Computed values

When HfSi2GeSe8 [Cmm2] is calculated with HSE06 hybrid DFT, the formation energy from the elements is -0.3 eV/atom.

We ran r2SCAN + SOC on electron transport in Sr3Ga2N4 [C2/c] and found that its thermopower at 600 K for a doping level of 1e+18 cm⁻³ is -408 uV/K, its thermopower at 600 K for a doping level of 1e+19 cm⁻³ is -218 uV/K and its thermopower at 600 K for a doping level of 1e+20 cm⁻³ is -76 uV/K.

We ran r2SCAN+D4 on cubanite (CuFe2S3) and found that its spin moment per Fe atom is 3.21 μB. When it is measured, the ordered moment is 3.2 μB (orthorhombic cubanite, single crystal, for Fe, neutron diffraction).

We ran HSE06 hybrid DFT on K2CrWN4 [P1] and found that its computed smallest direct gap is 1.88 eV and its computed electronic band gap Eg with SOC included is 1.55 eV.

When Mo3Se2S4 [P-6m2] is calculated with r2SCAN meta-GGA (remark: signs depend on the cell's orientation), the second-order nonlinear coefficient d22 is 7.04 pm/V.

We ran r2SCAN meta-GGA on BaCaAgZn [Amm2] and found that its net spin moment is 0.0 μB/atom.

When a missing H atom in Cs3ZnH5 [I4/mcm] (Wyckoff position 4c at (0, 0, 0)) is calculated with HSE06 hybrid DFT (remark: further charges may be stable), the (0/+1) level relative to the valence band maximum is 2.36 eV and the donor ionization energy (0/+1) is 1.35 eV.

When Li on Sr's site in alpha-Sr3(PO4)2 [R-3m] (site 6c at 0 0 0.21) is calculated with r2SCAN with HSE06 band edges (remark: further charges may be stable), the acceptor ionization energy (-1/0) is 1.38 eV and the (-1/0) level's depth below the conduction band minimum is 6.06 eV.

We ran r2SCAN meta-GGA on Ti4SiC3 [R-3m] and found that its net spin moment is 0.0 μB/atom.

We ran r2SCAN+U on ordered Ba0.5Ca0.5CoF4 [P-1] and found that its n-type DOS effective mass is 15 m0, its conduction-band effective DOS at 300 K is 1.4e+21 cm⁻³, its energy difference from the first conduction band to the next with the same spin is 0.01 eV, its valence band DOS mass is 43 m0, its 300 K effective density of valence-band states NV is 7e+21 cm⁻³ and its ΔE to next VB (same spin) is 0.00 eV.

We ran r2SCAN+rVV10 on Rb4Ag2BiAs [Amm2] and found that its hull distance is 7 meV/atom, its crystal binding energy relative to isolated atoms is 2.33 eV/atom, its density is 4.94 g cm⁻³ and its formation energy with SOC is -0.413 eV/atom.

We ran DFT (PBEsol) on Cs2AgScCl6 [Fm-3m] and found that its wavenumber of the lowest-lying optical phonon at the Brillouin zone centre (negative if imaginary) is 43.36 cm^-1.

We ran r2SCAN+DMFT at 600 K with a fixed double counting on Rh5Sn3 [Pbam] and found that its minimum of the magnetic-ion character at the VBM and at the CBM (DMFT, 0 if gapless or if the gap is set by a wide band) is 0.00 %.

When NbMoS3Se [P3m1] (uniaxial strain ε = +1.5% along [11-20]) is calculated with GFN1-xTB (tight binding) (remark: doubtful: it relaxed to a cell whose proportions differ from the given one's by over 8%), the volume per atom is 17 Å3/atom.

We ran r2SCAN+U+rVV10 on CrF5 [Pnma] and found that its paramagnetic Curie–Weiss temperature is -4.2 K.

We ran r2SCAN+rVV10 on Ba4IrI2Br [P2/m] and found that its unscreened intraband plasma energy is 2.24 eV, its lowest of the three principal unscreened plasma energies is 0.88 eV, its first (lowest) plasmon energy is 1.52 eV, its width of the transparent region above the plasmon frequency is 0.17 eV, its solar absorptance αs (opaque) is 72 % and its VLT (10 nm film) is 67 %.

When ordered Sc2GeTe0.25Se0.75 [R-3m] (cell parameters taken from Sc8Si4TeSe3) is calculated with PET-OMat-S (machine-learned potential), the C44 is 61.35 GPa, the polycrystalline Poisson's ratio ν (Hill average) is 0.269, the isotropic aggregate VP is 5.153 km/s, the vt (polycrystal) is 2.895 km/s and the Debye characteristic temperature from elastic data is 345.9 K.

We ran r2SCAN meta-GGA on ordered Sn0.75Ge0.25 [P-4m2] and found that its first moment of the normalized tin partial phonon density of states is 125 cm^-1 and its first moment of the normalized germanium partial phonon density of states is 163 cm^-1.

When C17H23Cl2N3O2Zn [P1] is calculated with r2SCAN+rVV10, the hole mass 4° off the a-axis is 2.3 m0 and the hole mass mh at 16° off the b-axis is 13 m0.

We ran r2SCAN meta-GGA on BeSnN2 [Pna21] and found that its EFG tensor eigenvalue Vzz for Be is 0.11 ×10²¹ V/m², its asymmetry parameter of the electric field gradient at Be is 0.96, its Be quadrupolar coupling constant CQ (absolute value) is 0.140 MHz, its highest ν_NQR(Be) is 0.080 MHz, its EFG tensor eigenvalue Vzz for Sn is -4.80 ×10²¹ V/m² and its asymmetry parameter of the electric field gradient at Sn is 0.47.

We ran r2SCAN+rVV10 on In3PS3 [Pmn21] (evaluated at temperature T = 600 K) and found that its upper cut-off frequency enclosing 50% of the integrated spectral thermal conductivity κ(ω) is 42 cm^-1 and its upper cut-off frequency enclosing 90% of the integrated spectral thermal conductivity κ(ω) is 96 cm^-1.

When ordered Zn0.5Cd0.5S0.25Se0.5Te0.25 [Amm2] is calculated with PET-OMat-S (machine-learned potential), the formation energy from the elements is -0.6 eV/atom.

We ran r2SCAN+rVV10 on C12H14N2O4S [Pc] and found that its formation energy from the elements is -0.3 eV/atom.

We ran r2SCAN meta-GGA on a thin film exposing the (100) face of MgZrSb (thickness ≈ 11 Å, indices referred to the ordered cell) and found that its workfunction is 4.0 eV.

We ran r2SCAN meta-GGA on ordered Sn0.5Ge0.5O2 [Cmmm] and found that its hull distance is 51 meV/atom, its crystal binding energy relative to isolated atoms is 4.88 eV/atom, its density is 6.62 g cm⁻³ and its formation energy with SOC is -1.788 eV/atom.

When Mg6GaBi [Amm2] is calculated with r2SCAN meta-GGA (remark: metallic, and in good metals electrons carry most of the heat), the bulk/shear modulus ratio is 3.08, the longitudinal sound velocity is 3.98 km/s, the transverse sound velocity is 1.90 km/s, the Debye sound velocity vD is 2.13 km/s, the θ_Debye is 225 K and the minimum lattice thermal conductivity κ_min is 0.54 W m-1 K-1.

When a random solid solution of CdSi0.875Ge0.125P2 [I-42d] is calculated with HSE06 hybrid DFT, the computed electronic band gap Eg with SOC included is 2.00 eV.

When LiMoS2 [P-1] is calculated with r2SCANh, the computed VBM–CBM gap is 1.6 eV.

We ran r2SCAN meta-GGA on Yb5CuSn3 [P63/mcm] and found that its volume per atom is 27 Å3/atom.

We ran r2SCAN with HSE06 band edges on Mn on Mg's site in MgGa4O7 [C2/c] and found that its photoluminescence linewidth at 300 K for recombination of a valence-band hole with the defect in charge state 0 is 0.69 eV.

When a thin film exposing the (110) face of TiRuRhZn (thickness ~8 Å, Pd replacing the outermost Rh atoms) is calculated with HSE06 hybrid DFT, the computed VBM–CBM gap is 0.0 eV.

When BaCu2GeS4 [I-42m] is calculated with DFT (PBEsol) (remark: doubtful: two programs disagree under PBEsol), the electron band mass is 0.22 m0.